Cs2Ag2ThSe4 [C2/m], at 300 K by r²SCAN+rVV10 → phonon thermal conductivity (κph) 1.1 W/m-K, lattice thermal conductivity κ_pure of isotopically pure material 1.1 W/m-K, κL at 100 nm grain size 0.84 W/m-K, lattice contribution to the thermal diffusivity 0.80 mm²/s, CV/V 1.33 MJ/(m³ K), specific-heat-weighted anharmonic phonon linewidth in percent of frequency 4.5
Bi2NiRhO6 [P21/c, monoclinic] by r²SCAN+U → avg. Bader vol. (Bi) 16.3 Å^3, avg. Bader vol. (Ni) 8.8 Å^3, avg. Bader vol. (Rh) 10.9 Å^3, avg. Bader vol. (O) 11.4 Å^3
LaRh3P2 [C2/m, monoclinic] by r²SCAN → avg. Bader vol. (La) 19.0 Å^3, avg. Bader vol. (Rh) 16.1 Å^3, avg. Bader vol. (P) 15.0 Å^3
ordered In0.2Ga0.8P0.6As0.4 [R3m, rhombohedral], pressurized to 1.5 GPa by GFN1-xTB (tight binding) → lowest zone-center optical phonon frequency (negative if imaginary) 30.67 1/cm
ordered Sr1.5Ca0.5NI [Cm, monoclinic] by r²SCAN+rVV10 → ΔEf -1.4 eV/atom
Mg2Ge2AsP3 [C2] by HSE → calculated smallest valence-to-conduction band separation at the same k-point 2.03 eV, volumetric mass density 3.31 g/cm³, energy above the convex hull of competing phases 9 meV atom⁻¹
Y2Ta4Al3N3 [C2/c, monoclinic] by r²SCAN → plasma energy ħω_p 2.46 eV, rms Fermi velocity ⟨v_F²⟩^(1/2) 2.87 ×10⁵ m/s, figure of merit ρ0λ 25.1 ×10⁻¹⁶ Ω m², lowest free-carrier plasma energy 2.28 eV, largest intraband plasma frequency 2.67 eV, figure of merit ρλ along the optimal transport axis 22.0 ×10⁻¹⁶ Ω m²
CuIn5S8 [C2, monoclinic], at 600 kelvin by r²SCAN → upper cut-off frequency enclosing 50% of the integrated spectral thermal conductivity κ(ω) for 100 nm grains 38 1/cm, upper cut-off frequency enclosing 90% of the integrated spectral thermal conductivity κ(ω) for 100 nm grains 67 1/cm
ordered LiIn0.5Al0.5Se0.5S1.5 [P1, triclinic] by DD-PBE0 → calculated lowest direct band-gap energy E_dir 4.239 eV
La2YIn3Te6 [C2/m, monoclinic] by optB88-vdW → calculated bandgap 0.5 eV
CdZn3Te4 [Pmm2], neutral Te vacancy (next to 2 Cd and 2 Zn), 32-atom cell by evGW0@PBEsol → calculated largest eigenvalue gap in the neighborhood of the Fermi level 2.337 eV, calculated energy of the lowest unoccupied state relative to the highest occupied state 2.337 eV
Ti3Pt [Pm-3n, cubic], silicon-on-platinum substitution, substitution level 1/8 by r²SCAN → density of states within about 0.4 eV of the Fermi energy 1.111 states/eV per atom
CoP2 [P21/c], electrons by HSE06 + SOC → peak thermoelectric power factor per relaxation time at 300 K 44 ×10¹⁰ W/(m K² s), peak thermoelectric power factor per relaxation time at 600 K 84 ×10¹⁰ W/(m K² s), peak thermoelectric power factor per relaxation time at 900 K 120 ×10¹⁰ W/(m K² s)
ordered LaZn2Ga1.5Al0.5 [P-4m2, tetragonal] by r²SCAN → avg. Bader vol. (La) 22.9 Å^3, avg. Bader vol. (Zn) 18.5 Å^3, avg. Bader vol. (Ga) 20.2 Å^3, avg. Bader vol. (Al) 14.9 Å^3
Na2MgPuCl8 [P2/m] by r²SCAN+rVV10 → effective mass of holes at an angle of 11° to [10−1] 16 m₀, b-axis hole effective mass 17 m₀, effective mass of holes at an angle of 14° to [101] 25 m₀
zinc-blende ZnS [F-43m], +1.6% biaxial strain in the (110) plane by GW (G0W0 from r²SCAN) → calculated bandgap 3.4 eV; vs experiment: unstrained ZnS (sphalerite, F-43m): band gap = 3.7 eV (0 K)
MgIn2SiN4 [I-42m], +1.6% biaxial strain in the (001) plane by r²SCAN → electron effective mass m* 0.20 m₀
Mg2IrGe [P63/mmc, hexagonal] by r²SCAN → electric field gradient Vzz at Mg -0.50 ×10²¹ V/m², asymmetry parameter of the electric field gradient at Mg 0.00, absolute value of the nuclear quadrupole coupling constant of magnesium 2.41 MHz, max. NQR freq. (Mg) 0.723 MHz, electric field gradient Vzz at Ge 17.8 ×10²¹ V/m², asymmetry parameter of the electric field gradient at Ge 0.00
Fr3RuH7 [Fmm2, orthorhombic] by r²SCAN → density of states effective mass for electrons 0.91 m₀, effective DOS Nc (T = 300 K) 2.2e+19 per cm³, CB1–CB2 separation 0.14 eV, hole eff. mass 15 m₀, hole density-of-states effective mass 17 m₀, valence band effective density of states Nv at 300 K 1.7e+21 per cm³
YScRh2Ga4 [Amm2, orthorhombic] by r²SCAN → avg. Bader vol. (Y) 14.8 Å^3, avg. Bader vol. (Sc) 11.7 Å^3, avg. Bader vol. (Rh) 21.6 Å^3, avg. Bader vol. (Ga) 17.1 Å^3
4H(a)-tantalum diselenide by r²SCAN+rVV10 → minimum principal-axis plasma energy ħω_p,min 1.16 eV, plasma frequency anisotropy ωp,mid/ωp,max along the principal axes 1, solar absorptance of a flat surface 70 %, visible light transmittance of a film 10 nm thick 54 %, plasmonic quality factor −ε1/ε2 at 633 nm 0.00, R(633 nm) 29 %
Zn3P2S8 [P-4n2] by r²SCAN → calculated smallest valence-to-conduction band separation at the same k-point 2.72 eV; vs experiment: band gap = 3.12 eV (optical)
Zr3PdZn8 [Cm, monoclinic], neutral vacancy on the zirconium sublattice (next to 3 Pd, 12 Zn and 1 Zr), 36 atoms per supercell by r²SCAN → mean outward relaxation of the nearest neighbours around the defect -0.007 Å, max. displacement of host atoms 0.170 Å
CaP3 [C2/m] by r²SCAN → stiffness matrix element C46 18.1 GPa